First-principles data

According to r2SCAN+U, Ni2TiO5 (space group No. 1) has a volume per atom of 9.8 Å^3/atom.

According to optB88-vdW, BaBiSe3 (space group Imma) has a volume per atom of 33.4 Å^3/atom. In experiments on BaBiSe3 (P212121), the volume is 30.14 Å³/atom (diffraction).

According to r²SCAN, Ti8Ta2Rh (space group No. 12) has a volume per atom of 16.9 Å^3/atom.

At the PET-MAD-S 1.6 (machine-learned potential) level, V2Au2Al3Ga (space group No. 69) shows a volume per atom of 14.8 Å^3/atom.

According to r2SCAN+rVV10, MgC (space group No. 11) has a volume per atom of 15.4 Å^3/atom.

At the HSE06 level, GaAl3As3Sb (space group P3m1) (+2.4% biaxial strain in the (0001) plane) shows a volume per atom of 25.4 Å^3/atom.

According to rev-vdW-DF2, Cr2PdTe6 (space group P-31m) (-0.5% uniaxial strain along [11-20]) has a volume per atom of 25.2 Å^3/atom.

At the r2SCAN0 level, Ca7Mg24BeO32 (space group No. 8) shows a volume per atom of 10.2 Å^3/atom.

According to LDA, CsVOBrCl3 (space group No. 1) has a volume per atom of 24.8 Å^3/atom.

At the HSE06+D3 level, CuMnOSe (space group No. 11) shows a volume per atom of 15.7 Å^3/atom.

At the PBEsol level, SeO3 (space group No. 182) shows a volume per atom of 9.2 Å^3/atom. In the lab, SeO3 (P-421c) shows a volume of 15.32 Å³/atom (diffraction).

According to r2SCAN+rVV10, La3MgBi5 (space group No. 193) has a volume per atom of 30.2 Å^3/atom.